First-principles data

## Cs2LiScBr6 (Fm-3m), compare: structure
DFT-PBEsol results
volume V from the PBE functional revised for solids (PBEsol): 30.67 Å3/atom
energy of formation ΔE<sub>f</sub> (GGA-PBEsol): -1.778 eV atom⁻¹

## rhombohedral La<sub>2</sub>CuAlO<sub>6</sub> (No. 148)
DFT-r2SCAN results
largest local moment: 1.03 μB
saturation magnetisation μ_0M_s: 0.00 T
ferromagnetic stabilization energy relative to the lowest competing magnetic order: -18 meV per magnetic atom

## rutile-type ruthenium dioxide, uniaxially strained by +0.75% along [110]
SevenNet-0 (machine-learned potential) results
volume: 10.8 Å3/atom
observed: unstrained RuO2 (P42/mnm): volume = 10.46 Å³/atom (diffraction)

## monoclinic Bi<sub>4</sub>Cd<sub>2</sub>O<sub>7</sub>I<sub>2</sub> (No. 4)
r2SCAN+D4 results
enthalpy of formation: -1.21 eV atom⁻¹

## tetragonal La<sub>3</sub>Mn<sub>4</sub>Al<sub>4</sub> (No. 139)
DFT-r2SCAN results
D<sub>calc</sub>: 4.87 g/cm³
ΔE vs. competing phases: 43 meV atom⁻¹
atomization energy per atom: 3.83 eV atom⁻¹
electronic DOS g(E<sub>F</sub>): 0.40 per eV per atom

## monoclinic CuScMo<sub>2</sub>O<sub>8</sub> (No. 12)
DFT-r2SCAN results
D<sub>calc</sub>: 2.51 g/cm³
ΔE vs. competing phases: 48 meV atom⁻¹
atomization energy per atom: 5.73 eV atom⁻¹

## rock-salt NaF (Fm-3m), at 6 GPa
PET-OMAD-S (machine-learned potential) results
polycrystalline longitudinal elastic wave velocity v<sub>l</sub>: 6.426 km/s
S-wave velocity of the polycrystalline material: 3.620 km/s
Debye temperature from elastic constants: 533.9 K
observed: NaF (Fm-3m) at ambient pressure: longitudinal speed of sound = 5.666 km/s (isotropic speed); NaF (NaCl structure, Fm-3m) at ambient pressure: Debye temperature = 492 K (298 K, from elastic constants); NaF (rock salt, Fm-3m) at ambient pressure: transverse speed of sound = 3.34 km/s (polycrystal)

## rhombohedral PbMgF<sub>6</sub> (No. 146)
r2SCAN+rVV10 results
volume: 14.5 Å3/atom
observed: PbMgF6 (R-3): volume = 13.88 Å³/atom (diffraction)